When α-W is calculated with PET-OMAD-S (machine-learned potential), the mean linear thermal expansion coefficient at 300 K is 5.191 10⁻⁶/K, the mean Grüneisen parameter at 300 K is 1.824, the heat capacity at constant pressure at 300 K is 24.00 J/(mol K) and the entropy at 298.15 K is 33.85 J/(mol K). Measurements on it find a linear thermal expansion coefficient of 4.5 10⁻⁶/K (298 K, CRC Handbook value), a Grüneisen parameter of 1.62 (bcc), a heat capacity of 24.6 J/(mol K) (at STP) and a standard entropy of 7.8 cal/(mol K) (Na type (bcc), 298 K).
When galena (PbS) (Fm-3m) is calculated with DFT-PBEsol, the mean linear thermal expansion coefficient at 300 K is 20.62 10⁻⁶/K, the mean Grüneisen parameter at 300 K is 2.349, the heat capacity at constant pressure at 300 K is 50.46 J/(mol K) and the entropy at 298.15 K is 89.88 J/(mol K). Experimentally, it has a linear thermal expansion coefficient of 19 10⁻⁶/K (cubic, single crystal), a Grüneisen parameter of 2 (NaCl type), a heat capacity of 11.83 cal/(mol K) (298 K) and a standard entropy of 91.2 J/(mol K) (298.15 K, evaluated compilation).
When AgY (Pm-3m, #221) is calculated with DFT-PBEsol, the mean linear thermal expansion coefficient at 300 K is 13.14 10⁻⁶/K, the mean Grüneisen parameter at 300 K is 1.642, the heat capacity at constant pressure at 300 K is 50.86 J/(mol K) and the entropy at 298.15 K is 94.38 J/(mol K).
When Ga4AsP3 (P-43m, #215) is calculated with DFT-PBEsol, the mean linear thermal expansion coefficient at 300 K is 5.278 10⁻⁶/K, the mean Grüneisen parameter at 300 K is 0.719, the heat capacity at constant pressure at 300 K is 178.16 J/(mol K) and the entropy at 298.15 K is 223.12 J/(mol K).
When MgAgSb (F-43m) is calculated with PET-OMAD-S (machine-learned potential), the mean linear thermal expansion coefficient at 300 K is 19.78 10⁻⁶/K, the mean Grüneisen parameter at 300 K is 2.076, the heat capacity at constant pressure at 300 K is 74.76 J/(mol K) and the entropy at 298.15 K is 121.50 J/(mol K). In the lab, MgAgSb (F-43m) shows a linear thermal expansion coefficient of 21 10⁻⁶/K (300 to 693 K, high-temperature powder X-ray diffraction).
We ran DFT-PBEsol on KMgSb (P4/nmm) and found that its mean linear thermal expansion coefficient at 300 K is 21.87 10⁻⁶/K, its mean Grüneisen parameter at 300 K is 1.249, its heat capacity at constant pressure at 300 K is 73.56 J/(mol K) and its entropy at 298.15 K is 118.08 J/(mol K).
When stishovite (SiO2) (P42/mnm) is calculated with DFT-PBEsol, the mean linear thermal expansion coefficient at 300 K is 4.182 10⁻⁶/K, the mean Grüneisen parameter at 300 K is 1.218, the heat capacity at constant pressure at 300 K is 42.36 J/(mol K) and the entropy at 298.15 K is 24.756 J/(mol K). Experiment gives it a linear thermal expansion coefficient of 8 10⁻⁶/K (stishovite, along a, 291 to 773 K), a Grüneisen parameter of 1.13 (stishovite, 298 K, ultrasonic pulse), a heat capacity of 42.2 J/(mol K) (stishovite, 298 K, assessed from experimental data) and a standard entropy of 24 J/(mol K) (polycrystal, 298.15 K, thermal relaxation calorimetry).
When rock-salt HfN (Fm-3m, #225) is calculated with PET-OMAD-S (machine-learned potential), the mean linear thermal expansion coefficient at 300 K is 5.425 10⁻⁶/K, the mean Grüneisen parameter at 300 K is 1.503, the heat capacity at constant pressure at 300 K is 39.38 J/(mol K) and the entropy at 298.15 K is 44.52 J/(mol K). In the lab, HfN (Fm-3m) shows a linear thermal expansion coefficient of 6.9 10⁻⁶/K (cubic B1, 273 to 1273 K), a heat capacity of 40.4 J/(mol K) and a standard entropy of 45.66 J/(mol K) (298 K).
When face-centered cubic Au is calculated with DFT-PBEsol, the mean linear thermal expansion coefficient at 300 K is 14.40 10⁻⁶/K, the mean Grüneisen parameter at 300 K is 3.159, the heat capacity at constant pressure at 300 K is 25.70 J/(mol K) and the entropy at 298.15 K is 47.74 J/(mol K). In experiments on it, the linear thermal expansion coefficient is 14.2 10⁻⁶/K (fcc, 293 K), the Grüneisen parameter is 3.03 (fcc), the heat capacity is 25.2 J/(mol K) (293 K, pure) and the standard entropy is 11.32 cal/(mol K) (fcc).
We ran DFT (LDA) on K4SeS (P4/mmm) and found that its mean linear thermal expansion coefficient at 300 K is 23.22 10⁻⁶/K, its mean Grüneisen parameter at 300 K is 1.258, its heat capacity at constant pressure at 300 K is 148.92 J/(mol K) and its entropy at 298.15 K is 243.06 J/(mol K).
We ran PET-OMAD-S (machine-learned potential) on PtAg3 (Pm-3m, #221) and found that its mean linear thermal expansion coefficient at 300 K is 15.94 10⁻⁶/K, its mean Grüneisen parameter at 300 K is 2.766, its heat capacity at constant pressure at 300 K is 100.56 J/(mol K) and its entropy at 298.15 K is 160.52 J/(mol K).
We ran DFT-PBEsol on rock-salt KH (remark: doubtful) and found that its mean linear thermal expansion coefficient at 300 K is 34.72 10⁻⁶/K, its mean Grüneisen parameter at 300 K is 1.112, its heat capacity at constant pressure at 300 K is 38.82 J/(mol K) and its entropy at 298.15 K is 49.90 J/(mol K). In experiments on it, the linear thermal expansion coefficient is 31.9 10⁻⁶/K (295 to 543 K, in situ synchrotron powder XRD) and the heat capacity is 38 J/(mol K) (298 K).
We ran DFT-PBE on α-Ca and found that its mean linear thermal expansion coefficient at 300 K is 20.93 10⁻⁶/K, its mean Grüneisen parameter at 300 K is 1.098, its heat capacity at constant pressure at 300 K is 25.69 J/(mol K) and its entropy at 298.15 K is 42.92 J/(mol K). Experiment gives Ca (Fm-3m) a linear thermal expansion coefficient of 22.3 10⁻⁶/K (298 K, CRC Handbook value), a Grüneisen parameter of 1.14 (fcc), a heat capacity of 25.929 J/(mol K) (Crystal I, 298.15 K) and a standard entropy of 9.95 cal/(mol K) (fcc).
We ran DFT-PBEsol on Ta4AsP3 (C2) and found that its mean linear thermal expansion coefficient at 300 K is 5.256 10⁻⁶/K, its mean Grüneisen parameter at 300 K is 1.442, its heat capacity at constant pressure at 300 K is 177.04 J/(mol K) and its entropy at 298.15 K is 206.08 J/(mol K).
We ran DFT (LDA) on rock-salt BaSe and found that its mean linear thermal expansion coefficient at 300 K is 12.60 10⁻⁶/K, its mean Grüneisen parameter at 300 K is 1.408, its heat capacity at constant pressure at 300 K is 49.66 J/(mol K) and its entropy at 298.15 K is 89.60 J/(mol K). In experiments on it, the standard entropy is 89.6 J/(mol K) (298 K).
We ran DFT (LDA) on α-Ge and found that its mean linear thermal expansion coefficient at 300 K is 5.608 10⁻⁶/K, its mean Grüneisen parameter at 300 K is 0.703, its heat capacity at constant pressure at 300 K is 23.14 J/(mol K) and its entropy at 298.15 K is 31.99 J/(mol K). Experiment gives it a linear thermal expansion coefficient of 5.75 10⁻⁶/K (273 to 373 K), a Grüneisen parameter of 0.785 (295 K, from compiled thermal expansion), a heat capacity of 22.5 J/(mol K) (historical 1886 measurement) and a standard entropy of 31.09 J/(mol K) (cubic, 298.15 K).
When cubic ZnSe is calculated with DFT-PBEsol, the mean linear thermal expansion coefficient at 300 K is 7.147 10⁻⁶/K, the mean Grüneisen parameter at 300 K is 0.800, the heat capacity at constant pressure at 300 K is 47.54 J/(mol K) and the entropy at 298.15 K is 72.52 J/(mol K). When it is measured, the linear thermal expansion coefficient is 7 10⁻⁶/K (cubic), the Grüneisen parameter is 0.75 (high-temperature value, thermal expansion), the heat capacity is 49 J/(mol K) (sphalerite) and the standard entropy is 16.8 cal/(mol K) (298 K).
When xenotime YPO4 is calculated with DFT-PBEsol, the mean linear thermal expansion coefficient at 300 K is 4.626 10⁻⁶/K, the thermal expansion coefficient across the c axis at 300 K is 4.334 10⁻⁶/K, the thermal expansion coefficient along the c axis at 300 K is 5.211 10⁻⁶/K, the mean Grüneisen parameter at 300 K is 0.846, the heat capacity at constant pressure at 300 K is 100.62 J/(mol K) and the entropy at 298.15 K is 93.60 J/(mol K). Experimentally, it has a linear thermal expansion coefficient of 5.4 10⁻⁶/K (xenotime, high-temperature XRD), a linear thermal expansion coefficient of 5.7 10⁻⁶/K (zircon, 298 to 1273 K, dilatometer), a linear thermal expansion coefficient of 5.9 10⁻⁶/K (zircon, along c, 293 to 793 K, high-temperature XRD), a heat capacity of 99.24 J/(mol K) (298.15 K, experimental value quoted from Gavrichev et al. 2010) and a standard entropy of 93.84 J/(mol K) (298.15 K, experimental value quoted from Gavrichev et al. 2010).
When rock-salt RbCl (Fm-3m, #225) (at 0.5 GPa) is calculated with PET-OMAD-S (machine-learned potential), the mean linear thermal expansion coefficient at 300 K is 33.13 10⁻⁶/K, the mean Grüneisen parameter at 300 K is 1.554, the heat capacity at constant pressure at 300 K is 51.20 J/(mol K) and the entropy at 298.15 K is 93.68 J/(mol K). Experiment gives RbCl (Fm-3m) at ambient pressure a linear thermal expansion coefficient of 36.1 10⁻⁶/K (300 K), a heat capacity of 52.38 J/(mol K) (298 K) and a standard entropy of 95.9 J/(mol K) (298.15 K, evaluated compilation). Experiment gives RbCl (rocksalt, Fm-3m) at ambient pressure a Grüneisen parameter of 0 (low-temperature limit).
We ran PET-OMAD-S (machine-learned potential) on GaAlAg2Te4 (I-4, #82) and found that its mean linear thermal expansion coefficient at 300 K is 6.925 10⁻⁶/K, its mean Grüneisen parameter at 300 K is 0.734, its heat capacity at constant pressure at 300 K is 191.92 J/(mol K) and its entropy at 298.15 K is 345.84 J/(mol K).
When NaMgSb (P4/nmm) is calculated with DFT-PBEsol, the mean linear thermal expansion coefficient at 300 K is 23.78 10⁻⁶/K, the mean Grüneisen parameter at 300 K is 1.406, the heat capacity at constant pressure at 300 K is 73.59 J/(mol K) and the entropy at 298.15 K is 114.48 J/(mol K).
When w-AlN is calculated with PET-OMAD-S (machine-learned potential), the mean linear thermal expansion coefficient at 300 K is 3.338 10⁻⁶/K, the mean Grüneisen parameter at 300 K is 0.794, the heat capacity at constant pressure at 300 K is 30.80 J/(mol K) and the entropy at 298.15 K is 21.14 J/(mol K). In the lab, AlN (P63mc) shows a linear thermal expansion coefficient of 4.4 10⁻⁶/K (ceramic, >99.8% purity), a heat capacity of 30.4 J/(mol K) (ceramic, 298 K, hot-pressed) and a standard entropy of 20.17 J/(mol K) (298.15 K).
We ran PET-OMAD-S (machine-learned potential) on YVO4 (I41/amd) and found that its mean linear thermal expansion coefficient at 300 K is 4.016 10⁻⁶/K, its mean Grüneisen parameter at 300 K is 0.671, its heat capacity at constant pressure at 300 K is 112.20 J/(mol K) and its entropy at 298.15 K is 116.22 J/(mol K). In the lab, it shows a linear thermal expansion coefficient of 7.3 10⁻⁶/K and a heat capacity of 115 J/(mol K) (zircon, 298 K).
When Mg2BaAs2 (C2/m, #12) is calculated with PET-OMAD-S (machine-learned potential), the mean linear thermal expansion coefficient at 300 K is 14.21 10⁻⁶/K, the mean Grüneisen parameter at 300 K is 1.343, the heat capacity at constant pressure at 300 K is 119.90 J/(mol K) and the entropy at 298.15 K is 175.70 J/(mol K).
We ran DFT-PBEsol on Na (P63/mmc) (remark: doubtful) and found that its mean linear thermal expansion coefficient at 300 K is 50.68 10⁻⁶/K, its thermal expansion coefficient along the c axis at 300 K is 56.92 10⁻⁶/K, its mean Grüneisen parameter at 300 K is 1.120 and its heat capacity at constant pressure at 300 K is 26.11 J/(mol K). In experiments on Na (Im-3m), the linear thermal expansion coefficient is 71 10⁻⁶/K and the Grüneisen parameter is 1.25 (298 K, from thermal expansion data). In experiments on Na (bcc, Im-3m), the linear thermal expansion coefficient is 70.6 10⁻⁶/K. In experiments on Na (phase not stated), the heat capacity is 28.2 J/(mol K) (mean value used from 25 C to melting point).
When Rb2PdC2 (P-3m1) is calculated with DFT-PBEsol, the mean linear thermal expansion coefficient at 300 K is 20.29 10⁻⁶/K, the mean Grüneisen parameter at 300 K is 1.158, the heat capacity at constant pressure at 300 K is 107.65 J/(mol K) and the entropy at 298.15 K is 180.10 J/(mol K).
We ran DFT-PBEsol on N-phase NbNaO3 and found that its mean linear thermal expansion coefficient at 300 K is 8.746 10⁻⁶/K, its mean Grüneisen parameter at 300 K is 1.114, its heat capacity at constant pressure at 300 K is 100.45 J/(mol K) and its entropy at 298.15 K is 105.90 J/(mol K). In the lab, NbNaO3 (rhombic, Pbcm) shows a standard entropy of 117 J/(mol K) (298 K).
We ran PET-OMAD-S (machine-learned potential) on TiHfN2 (P4/mmm, #123) and found that its mean linear thermal expansion coefficient at 300 K is 5.500 10⁻⁶/K, its mean Grüneisen parameter at 300 K is 1.491, its heat capacity at constant pressure at 300 K is 77.16 J/(mol K) and its entropy at 298.15 K is 76.92 J/(mol K).
We ran DFT-PBEsol on Ru4ScZr3 (Im-3m, #229) and found that its mean linear thermal expansion coefficient at 300 K is 6.743 10⁻⁶/K, its mean Grüneisen parameter at 300 K is 1.637, its heat capacity at constant pressure at 300 K is 190.72 J/(mol K) and its entropy at 298.15 K is 247.44 J/(mol K).
When GaSc2Cu3O6 (C2/m, #12) is calculated with PET-OMAD-S (machine-learned potential), the mean linear thermal expansion coefficient at 300 K is 2.854 10⁻⁶/K, the mean Grüneisen parameter at 300 K is 0.440, the heat capacity at constant pressure at 300 K is 236.9 J/(mol K) and the entropy at 298.15 K is 263.2 J/(mol K).
When B1 SrTe is calculated with PET-OMAD-S (machine-learned potential), the mean linear thermal expansion coefficient at 300 K is 14.09 10⁻⁶/K, the mean Grüneisen parameter at 300 K is 1.236, the heat capacity at constant pressure at 300 K is 49.72 J/(mol K) and the entropy at 298.15 K is 92.12 J/(mol K).
When Pt (Fm-3m) is calculated with DFT-PBEsol, the mean linear thermal expansion coefficient at 300 K is 8.271 10⁻⁶/K, the mean Grüneisen parameter at 300 K is 2.572, the heat capacity at constant pressure at 300 K is 25.79 J/(mol K) and the entropy at 298.15 K is 40.69 J/(mol K). Experiment gives Pt (Fm-3m) a linear thermal expansion coefficient of 9 10⁻⁶/K (fcc, 293 K), a Grüneisen parameter of 2.54 (derived from expansion, compressibility and heat capacity), a heat capacity of 25.9 J/(mol K) (fcc, 293 K) and a standard entropy of 41.8 J/(mol K) (fcc, 298 K).